| Crystal | Space group | Case | observed | Theory | Remark | Result |
|---|---|---|---|---|---|---|
| GdO8Se2Tl | P-3m1 | - | - | r2SCAN | - | formation energy per atom -1.5 eV/atom |
| Mn2O7Rh2 | Fd-3m | - | - | r2SCAN | - | Curie point temperature 524 K; magnetic transition temperature from mean-field theory (MFT) 631 K; θ_CW 631 K; width of the magnon spectrum 133 meV |
| O5Ta2 | Pmmn | - | O5Ta2 (α (tetragonal)): density 8.37 g/cm³ (296 K) | r2SCAN | - | a 3.836 Å; unit-cell parameter b 13.01 Å; cell length c 3.875 Å; calculated density 7.590 g/cm^3; mean NN distance 1.902 Å; shortest center-to-vertex distance in the O coordination polyhedron 1.860 Å |
| Ag4Hg3Sn2Se9 | P1 | (1-10) surface | - | r²SCAN+rVV10 | may be polar | surface energy γ 0.4 J m-2 |
| AlMg2Si | Amm2 | - | - | PET-OMat-S (machine-learned potential) | - | V/N 20 A^3/atom |
| LiTiVO5 | C2/c | - | - | r2SCAN | - | avg. Bader vol. (Li) 3.9 Å^3; avg. Bader vol. (Ti) 6.8 Å^3; avg. Bader vol. (V) 7.2 Å^3; avg. Bader vol. (O) 15.0 Å^3 |
| Sr3Zn2Sn2 | Immm | - | - | PBEsol | - | formation energy per atom -0.5 eV/atom |
| CuMn2O6 | P-31m | - | - | r²SCAN+U+rVV10 | - | spontaneous magnetization 0.39 T; spin polarization at the Fermi level 84 % |
| AgF3Zn | Pm-3m | positive charge carriers (holes) | - | r²SCAN+SOC | - | thermopower at 600 K for a doping level of 1e+18 cm⁻³ 786 uV/K; thermopower at 600 K for a doping level of 1e+19 cm⁻³ 588 uV/K; thermopower at 600 K for a doping level of 1e+20 cm⁻³ 389 uV/K; thermopower at 600 K for a doping level of 1e+21 cm⁻³ 192 uV/K |
| MoN3Y(100) slab | Ama2 | 7.4 Å film | - | HSE06 | - | surface IP 5.1 eV |
| CaPb4S5 | I4/m | - | - | r²SCAN+rVV10+SOC | - | formation energy per atom -1.0 eV/atom |
| GaNaP | C2/m | - | - | r2SCAN | - | electric field gradient V_zz at Na 0.51 ×10²¹ V/m²; electric field gradient asymmetry η at the sodium nucleus 0.73; magnitude of e²qQ/h at the Na site 1.29 MHz; highest Na NQR frequency 0.702 MHz; electric field gradient V_zz at Ga -5.83 ×10²¹ V/m²; electric field gradient asymmetry η at the gallium nucleus 0.77 |
| Co3MnTe4 | P-43m | - | - | r²SCAN+U and PBEsol+U | - | stiffness coefficient c11 43.4 GPa; stiffness coefficient c12 18.1 GPa; stiffness coefficient c44 19.6 GPa |
| LiCuZrSeS2 | Cmcm | - | - | r²SCAN+SOC | - | hole-band spin splitting 0.00 meV; valence-band spin-splitting coefficient α 0.00 eV Å; conduction-electron spin splitting 0.00 meV; coefficient α of the linear-in-k spin splitting in the conduction band 0.00 eV Å |
| Co2Pb5 | R-3m | - | - | MACE-MPA-0 (machine-learned potential) | without LO-TO splitting | highest Γ-point phonon frequency 171 1/cm |
| CoGa(BO3)2 | R-3 | - | - | r²SCAN+U | - | rms vibrational amplitude of cobalt along a single axis at T = 298 K 0.047 Å; rms vibrational amplitude of gallium along a single axis at T = 298 K 0.056 Å; rms vibrational amplitude of boron along a single axis at T = 298 K 0.060 Å; rms vibrational amplitude of oxygen along a single axis at T = 298 K 0.062 Å |
| AuFePd2 | P4/mmm | - | - | r²SCAN+SOC | - | μ_orb of Pd (spins ∥ a) 0.028 Bohr magnetons |
| Se6Sn2Ti | C2/m | - | - | r²SCAN+rVV10 shifted to the HSE06 gap | - | n_∞ 3.37; high-frequency relative permittivity 11.4; 589 nm refractive index 3.09; static electronic birefringence 0.682; birefringence at a wavelength of 589 nm 0.456; absorption threshold for vertical transitions at α = 1 μm⁻¹ 1.22 eV |
| Ba3Si4 | P42/mnm | positive charge carriers (holes) | - | HSE06+SOC | - | thermopower at 600 K for a doping level of 1e+18 cm⁻³ -142 uV/K; thermopower at 600 K for a doping level of 1e+19 cm⁻³ 151 uV/K; thermopower at 600 K for a doping level of 1e+20 cm⁻³ 292 uV/K; thermopower at 600 K for a doping level of 1e+21 cm⁻³ 116 uV/K |
| KTaO3 | R-3 | - | KTaO3 (Pm-3m): volume 12.69 Å³/atom (298 K, diffraction) | PBEsol | - | V/N 15 A^3/atom |
| Ni6PbY12(100) slab | Im-3 | outermost layer 4 Y, subsurface Ni | - | r2SCAN | - | work function 3.1 eV |
| Na3CrV2Se6 | C2/m | - | - | r2SCAN | - | spontaneous magnetization 0.33 T |
| Y2Ag7 | Cmcm | - | - | r2SCAN | - | reflectance at 450 nm 53 %; reflectance at 550 nm 61 %; reflectance at 633 nm 65 %; reflectance at 650 nm 65 % |
| wurtzite AlN | P63mc | substitutional magnesium on the aluminum site | - | DD-RSH-CAM | further charges may be stable | emission linewidth at 300 K for electron capture by the 0 charge state 0.63 eV |
| BaIr2In8 | C2/m | - | - | r2SCAN | - | plasma frequency 2.58 eV; Fermi-surface rms average of v_F 4.47 ×10⁵ m/s; resistivity–mean free path product (ρλ) 36.2 ×10⁻¹⁶ Ω m²; minimum plasma frequency 2.25 eV; largest principal plasma frequency 2.78 eV; ρ_0λ along the best axis 30.3 ×10⁻¹⁶ Ω m² |
| C9H11ClN4 | P-1 | - | - | r²SCAN+rVV10 | - | ΔE(VB1–VB2) 0.00 eV |
| Cd4Se3S | Pmn21 | temperature: 300 | - | Boltzmann equation in r²SCAN | - | average κ_L at 300 K (BTE, r2SCAN) 6.11 W/mK; lowest directional κ_L at 300 K (r2SCAN, phonon BTE) 5.74 W/mK; highest-to-lowest directional ratio of lattice thermal conductivity κ_l at 300 K obtained by solving the BTE with r2SCAN force constants 1.14; r2SCAN average phonon linewidth-to-frequency ratio at 300 K 2.7 %; wave-like tunneling fraction of the lattice thermal conductivity at 300 K from the Boltzmann transport equation with r2SCAN 2.29 % |
| CoCrSe4 | P2/m | - | - | r²SCAN+rVV10 | metallic, and in good metals electrons carry most of the heat | ratio of bulk to shear moduli (K/G) 2.60; longitudinal sound velocity 3.66 km s⁻¹; transverse sound velocity 1.85 km s⁻¹; mean acoustic wave velocity 2.07 km s⁻¹; characteristic Debye temperature Θ 231 K; κ_L,min 0.57 W/mK |
| Sr0.5Pb0.5Zr0.25Ti0.75O3/LaAl0.25Sc0.75O3, coherently strained to (001)-oriented KTaO3 | - | - | - | a dielectric-dependent hybrid+SOC | this method failed a lab check: barrier for electrons | E_c(LaAl0.25Sc0.75O3) - E_c(Sr0.5Pb0.5Zr0.25Ti0.75O3) 2.753 eV |
| Fe8La3Mn | R3m | - | - | r2SCAN | - | mean Bader charge on lanthanum atoms 0.97 e; mean Bader charge on manganese atoms 0.27 e; mean Bader charge on iron atoms -0.40 e |
| C3H3Cu3I3N3 | Pnma | - | - | r²SCAN+rVV10 shifted to the HSE06 gap | - | index of refraction along a at a wavelength of 589 nm 2.59; n_b(589 nm) 2.50; n_c(589 nm) 2.63 |
| C10H17NO5S | P-1 | - | - | r²SCAN+rVV10 | - | mean Bader charge on carbon atoms 0.28 e; mean Bader charge on hydrogen atoms 0.07 e; mean Bader charge on oxygen atoms -1.28 e; mean Bader charge on nitrogen atoms -1.42 e; mean Bader charge on sulfur atoms 3.82 e |